First-principles data

* amorphous molybdenum-nickel (72 at.% Mo and 28 at.% Ni): r2SCAN (remark: a learned potential made the glass) S_vib(300 K) 3.93 k_B per atom, phonon zero-point energy 32.1 meV atom⁻¹
* intermetallic Hf₈Zr₃ (R-3m, no. 166): r2SCAN E_hull 98 meV atom⁻¹, cohesive energy of the solid 6.09 eV atom⁻¹, DOS at the Fermi level 1.37 per eV per atom, γ_band 35.5 mJ/(mol K²), crystallographic density D_x 11.33 g/cm^3, formation energy with SOC 0.084 eV atom⁻¹
* Ce₅Mg₈Ge₈ (cerium magnesium germanide) (C2/m, no. 12): r2SCAN E_hull 2 meV atom⁻¹, cohesive energy of the solid 3.72 eV atom⁻¹, DOS at the Fermi level 0.25 per eV per atom, γ_band 12.6 mJ/(mol K²), crystallographic density D_x 4.93 g/cm^3
* cadmium metaarsenate (CdAs2O6) (P-31m, no. 162): r2SCAN constant-volume heat capacity (Cv, 50 K) 21.6 J/(mol K), constant-volume heat capacity (Cv, 100 K) 54.9 J/(mol K), constant-volume heat capacity (Cv, 200 K) 115.2 J/(mol K), constant-volume heat capacity (Cv, 298 K) 155.7 J/(mol K), constant-volume heat capacity (Cv, 600 K) 201.6 J/(mol K), constant-volume heat capacity (Cv, 1000 K) 216.0 J/(mol K)
* Ag3Sn (Pmm2): r2SCAN E_hull 67 meV atom⁻¹, cohesive energy of the solid 2.90 eV atom⁻¹, DOS at the Fermi level 0.30 per eV per atom, γ_band 2.80 mJ/(mol K²), crystallographic density D_x 9.64 g/cm^3, formation energy with SOC 0.069 eV atom⁻¹ [experimental value: Ag3Sn (Cu3Ti type (oP8), Pmmn): density = 9.93 g/cm³; Ag3Sn (Pmmn): formation enthalpy = -16.8 kJ/mol (298 K)]
* ErCu3Fe4O12 (Im-3): r2SCAN+U constant-volume heat capacity (Cv, 50 K) 48 J/(mol K), constant-volume heat capacity (Cv, 100 K) 142 J/(mol K), constant-volume heat capacity (Cv, 200 K) 296 J/(mol K), constant-volume heat capacity (Cv, 298 K) 380 J/(mol K), constant-volume heat capacity (Cv, 600 K) 462 J/(mol K), constant-volume heat capacity (Cv, 1000 K) 486 J/(mol K)
* rhodium diarsenide (RhAs2) (P2₁/c, no. 14): r2SCAN lattice vibrational entropy at 50 K 4.5 J/(mol K), lattice vibrational entropy at 100 K 21.6 J/(mol K), lattice vibrational entropy at 200 K 57.9 J/(mol K), lattice vibrational entropy at 298 K 84.3 J/(mol K), lattice vibrational entropy at 600 K 134.1 J/(mol K), lattice vibrational entropy at 1000 K 171.9 J/(mol K)
* D03 WTa₃: r2SCAN lattice vibrational entropy at 50 K 15.6 J/(mol K), lattice vibrational entropy at 100 K 54.4 J/(mol K), lattice vibrational entropy at 200 K 112.8 J/(mol K), lattice vibrational entropy at 298 K 150.8 J/(mol K), lattice vibrational entropy at 600 K 219.2 J/(mol K), lattice vibrational entropy at 1000 K 269.6 J/(mol K)
* AgLi₂SbS₄ (I-4, no. 82): r2SCAN lattice vibrational entropy at 50 K 37.6 J/(mol K), lattice vibrational entropy at 100 K 89.6 J/(mol K), lattice vibrational entropy at 200 K 180.0 J/(mol K), lattice vibrational entropy at 298 K 248.0 J/(mol K), lattice vibrational entropy at 600 K 378.4 J/(mol K), lattice vibrational entropy at 1000 K 478.4 J/(mol K)
* C₄H₁₄F₅N₂Sc (Ibam, no. 72): r2SCAN+rVV10 lattice vibrational entropy at 50 K 34 J/(mol K), lattice vibrational entropy at 100 K 96 J/(mol K), lattice vibrational entropy at 200 K 213 J/(mol K), lattice vibrational entropy at 298 K 307 J/(mol K), lattice vibrational entropy at 600 K 533 J/(mol K), lattice vibrational entropy at 1000 K 759 J/(mol K)
* LiGaV₄O₈ (lithium gallium vanadium oxide) (I-4, no. 82): r2SCAN+U lattice vibrational entropy at 50 K 6 J/(mol K), lattice vibrational entropy at 100 K 34 J/(mol K), lattice vibrational entropy at 200 K 122 J/(mol K), lattice vibrational entropy at 298 K 210 J/(mol K), lattice vibrational entropy at 600 K 414 J/(mol K), lattice vibrational entropy at 1000 K 584 J/(mol K)
* Mo6Co7 (R-3m), +1.6% uniaxial strain along [0001]: PBEsol+DMFT electronic specific heat coefficient 66.57 mJ/(mol K²)
* CaPdZn (P-62m): r2SCAN E_hull 36 meV atom⁻¹, cohesive energy of the solid 3.16 eV atom⁻¹, DOS at the Fermi level 0.34 per eV per atom, γ_band 2.37 mJ/(mol K²), crystallographic density D_x 5.92 g/cm^3
* SnSi3 (P-6m2): PET-OMAD-S (machine-learned potential) lowest zone-center optical phonon frequency (negative if imaginary) 38.78 cm⁻¹, isotropically averaged linear thermal expansion coefficient (TEC) at 300 K 3.533 ×10⁻⁶ K⁻¹, linear thermal expansion coefficient perpendicular to the c axis at 300 K 4.801 ×10⁻⁶ K⁻¹, linear thermal expansion coefficient parallel to the c axis at 300 K 0.998 ×10⁻⁶ K⁻¹, Grüneisen parameter at 300 K 0.485, C_P(T = 300 K) 86.04 J/(mol K)
* Ca₄HfNb₃N₈ (calcium hafnium niobium nitride) (R-3m, no. 166): r2SCAN E_hull 19 meV atom⁻¹, cohesive energy of the solid 6.00 eV atom⁻¹, DOS at the Fermi level 0.30 per eV per atom, γ_band 11.4 mJ/(mol K²), crystallographic density D_x 6.16 g/cm^3, formation energy with SOC -1.481 eV atom⁻¹
* intermetallic Hf₈NiCo₃ (P4/mmm, no. 123): PBEsol+DMFT electronic specific heat coefficient 48.76 mJ/(mol K²)
* HfTiN2 (P4/mmm): r2SCAN, harmonic upper edge divided by lower edge of the lowest-frequency gap in the r2SCAN phonon spectrum (set to 1 without a gap) 1.46, zero-point energy E_ZP from r2SCAN phonons 63.8 meV atom⁻¹, lattice vibrational entropy (r2SCAN, T = 298 K) 79.6 J/(mol K)
* K₃Cu₂Br₇ (potassium copper bromide) (I4/mmm, no. 139): r2SCAN+U+rVV10 E_hull 36 meV atom⁻¹, DOS at the Fermi level 0.21 per eV per atom, γ_band 6.0 mJ/(mol K²), crystallographic density D_x 3.98 g/cm^3
* Sr₈Mn₂PtN₈ (strontium manganese platinum nitride) (C2/m, no. 12): r2SCAN E_hull 13 meV atom⁻¹, cohesive energy of the solid 4.27 eV atom⁻¹, DOS at the Fermi level 0.40 per eV per atom, γ_band 17.7 mJ/(mol K²), crystallographic density D_x 5.18 g/cm^3, formation energy with SOC -0.860 eV atom⁻¹
* TiOCl (Pmmn): r2SCAN+U+rVV10 constant-volume heat capacity (Cv, 50 K) 10.8 J/(mol K), constant-volume heat capacity (Cv, 100 K) 28.2 J/(mol K), constant-volume heat capacity (Cv, 200 K) 51.3 J/(mol K), constant-volume heat capacity (Cv, 298 K) 61.5 J/(mol K), constant-volume heat capacity (Cv, 600 K) 70.8 J/(mol K), constant-volume heat capacity (Cv, 1000 K) 73.5 J/(mol K)
* type-II clathrate germanium (Ge): r2SCAN 300 K volume 26.26 Å3/atom, theoretical density at a temperature of 300 K 4.59 g/cm^3, static-lattice bulk modulus 62 GPa, bulk modulus K at T = 0 K 61 GPa, bulk modulus K at T = 300 K 60 GPa, C_p(300 K) 23.2 J/(mol K) [experimental value: Ge (P43212): volume = 20.45 Å³/atom (diffraction); Ge (cubic, Fd-3m): density = 5.323 g/cm³ (298 K); Ge (diamond, Fd-3m): bulk modulus = 75 GPa (300 K), heat capacity = 23.222 J/(mol K)]
* intermetallic Mg₃Pd (P6₃/mmc, no. 194): r2SCAN E_hull 26 meV atom⁻¹, cohesive energy of the solid 2.70 eV atom⁻¹, DOS at the Fermi level 0.46 per eV per atom, γ_band 4.32 mJ/(mol K²), crystallographic density D_x 3.84 g/cm^3
* Sr₂ScAlO₆ (strontium scandium aluminum oxide) (Fm-3m, no. 225): r2SCAN lowest zone-center optical phonon frequency (negative if imaginary) 113.5 cm⁻¹, isotropically averaged linear thermal expansion coefficient (TEC) at 300 K 9.174 ×10⁻⁶ K⁻¹, Grüneisen parameter at 300 K 1.483, C_P(T = 300 K) 210.0 J/(mol K), entropy at 298.15 K 222.7 J/(mol K)
* orthorhombic magnesium germanium nitride (MgGeN2): first-order quasi-harmonic phonons in HSE06 (with r2SCAN's k-mesh correction) average linear thermal expansion coefficient at 300 K (HSE06) 4.1 ×10⁻⁶ K⁻¹, HSE06 mean CLTE, 300 K to 1000 K 5.8 ×10⁻⁶ K⁻¹, HSE06-calculated mean Grüneisen constant at 300 K 0.82, (∂P/∂T)_V at 300 K (HSE06) 1.97 MPa/K, K_R (300 K, HSE06) 160.1 GPa, specific heat at constant pressure at 300 K calculated with HSE06 68.0 J/(mol K)
* Cr3Ir (Immm): PBEsol+DMFT electronic specific heat coefficient 13.724 mJ/(mol K²)
* V₂Mn₄Al₃C₃ (vanadium manganese aluminum carbide) (C2/c, no. 15): r2SCAN E_hull 80 meV atom⁻¹, cohesive energy of the solid 4.95 eV atom⁻¹, DOS at the Fermi level 0.49 per eV per atom, γ_band 13.9 mJ/(mol K²), crystallographic density D_x 5.24 g/cm^3
* Cs3PaU2Te6 (C2/m): r2SCAN+rVV10 cohesive energy of the solid 4.24 eV atom⁻¹, DOS at the Fermi level 0.29 per eV per atom, γ_band 8.3 mJ/(mol K²), crystallographic density D_x 6.47 g/cm^3, formation energy with SOC -1.198 eV atom⁻¹
* ScTiCoRh (P4mm): r2SCAN E_hull 76 meV atom⁻¹, cohesive energy of the solid 5.39 eV atom⁻¹, DOS at the Fermi level 0.43 per eV per atom, γ_band 4.08 mJ/(mol K²), crystallographic density D_x 7.01 g/cm^3
* La4NiRu2 (Fdd2): r2SCAN E_hull 84 meV atom⁻¹, cohesive energy of the solid 4.93 eV atom⁻¹, DOS at the Fermi level 0.67 per eV per atom, γ_band 11.13 mJ/(mol K²), crystallographic density D_x 7.58 g/cm^3
* 211 MAX phase vanadium aluminium carbide: r2SCAN with the coupling to phonons γ (r2SCAN) 8.60 mJ/(mol K²) [experimental value: Sommerfeld coefficient = 9.08 mJ/(mol K²) (MAX phase, low-temperature heat capacity)]
* intermetallic Sm₄Pt₃Zn (Pmm2, no. 25): PBEsol+DMFT at 600 K with a fixed double counting (remark: 4f levels left out) magnetic-ion character at the poorer band edge in DMFT, set to 0 if gapless or if a wide band determines the gap 0.00 %, electronic heat capacity coefficient by DMFT 11.76 mJ/(mol K²)
* Pd₂SnTe₃ (palladium tin telluride) (P-3m1, no. 164): r2SCAN+rVV10 E_hull 53 meV atom⁻¹, cohesive energy of the solid 3.67 eV atom⁻¹, DOS at the Fermi level 0.57 per eV per atom, γ_band 8.10 mJ/(mol K²), crystallographic density D_x 8.15 g/cm^3, formation energy with SOC -0.348 eV atom⁻¹